Calculated properties

When hexagonal Ru2Fe3Si3 (P6_3/mcm, No. 193) is calculated with r2SCAN, the V/N is 12.8 Å³ per atom.

We ran r2SCAN+rVV10 on Rb3PaGe2Se6 (C2/m) and found that its V/N is 29.5 Å³ per atom.

We ran r2SCAN+rVV10 on triclinic ordered AuBr1.5Cl0.5 (P-1, No. 2) and found that its V/N is 27.3 Å³ per atom.

We ran HISS on LaZnSi (P63/mmc) and found that its V/N is 22.5 Å³ per atom.

When MoFeIr2 (P4/mmm) is calculated with r2SCAN, the V/N is 13.5 Å³ per atom.

Experiment gives Cu3(CO3)2(OH)2 (P21/c) a volume of 10.11 Å³/atom (diffraction). We ran r2SCAN+U on azurite (Cu3(CO3)2(OH)2) and found that its V/N is 10.1 Å³ per atom.

We ran r2SCAN on monoclinic AlGa3O3 (P2_1/c, No. 14) and found that its V/N is 13.5 Å³ per atom.

We ran HSE06 on rhombohedral ordered GaP0.2As0.2Sb0.6 (R3m, No. 160) and found that its V/N is 25.9 Å³ per atom.